compound, space group, system, method, calculated energy gap [eV], experimental value
rhombohedral MgGeN2, R3m, -1.5% biaxial strain in the (0001) plane, PBE0@PBE, 2.3, "MgGeN2 (Pna21): band gap = 4.28 eV (film, optical transmittance)"
rhombohedral ReV3In4O14, R-3m, -, r2SCAN+U, 0.6, -
BiIr2SbS2, P21, -, HSE06 hybrid DFT, 1.4, -
monoclinic Ga3InAsPSb2, Cm, "(010) slab, 10.5 Å film", DFT-LDA, 0.7, -
rhombohedral Bi, -, -, HSE06 hybrid DFT, 0.0, "smallest direct gap = 0.01 eV (semimetal, gap at L point, approximate)"
trigonal CdPb2F6, P-3m1, -, r2SCAN meta-GGA, 4.1, -
rhombohedral Sn2Ag3Lu3Se8, R-3m, -, HSE06 hybrid DFT, 0.8, -
B3 ZnO, -, -, GW (G₀W₀@PBE), 1.8, band gap = 3.27 eV (zinc blende)
BaO, P4/nmm, -, r2SCANh, 4.9, "BaO (NaCl structure, Fm-3m): band gap = 3.98 eV (2 K, direct, at X)"
zinc-blende SiGe, F-43m, -, SCAN, 0.8, "Si0.5Ge0.5 (alloy, amorphous): optical gap = 1.45 eV (film, hydrogenated a-Si,Ge:H, about 50 at.% Ge, glow discharge, Tauc plot)"
GaAs, -, at 8 GPa, PBE0@PBE, 2.5, "GaAs (zincblende, F-43m) at ambient pressure: band gap = 1.42 eV (298 K)"
simple cubic As, -, -, RPBE, 0.0, As (grey amorphous): band gap = 1.2 eV (300 K)
trigonal WNa4Cs2O6, P-3m1, -, HSE06 hybrid DFT, 4.1, -
rock-salt BaTe, Fm-3m, -, HSE06@PBE, 2.1, -
Li2Mg4Ni9P3, P-3m1, -, r2SCAN meta-GGA, 0.0, -
KLuS2, P63/mmc, -, HSE06 hybrid DFT, 3.4, "KLuS2 (R-3m): optical gap = 4.03 eV (at room temperature, by photoluminescence excitation, on Eu-doped single-crystalline platelets)"